DFT results

Q: What does PET-OMat-S (machine-learned potential) give for Hf8Ru3Au (space group P4/mmm) (remark: without LO-TO splitting)?
A: The highest phonon wavenumber at q = 0 (without LO–TO splitting) is 175 cm-1.

In the lab, As2 Cu1 O4 (P42/mbc) shows a highest zone-centre phonon of 810 cm⁻¹ (micro-Raman).
Task: estimate the r2SCAN result for As2 Cu1 O4 (space group P42/mbc) (remark: without LO-TO splitting).
Answer: highest phonon wavenumber at q = 0 (without LO–TO splitting) 784 cm-1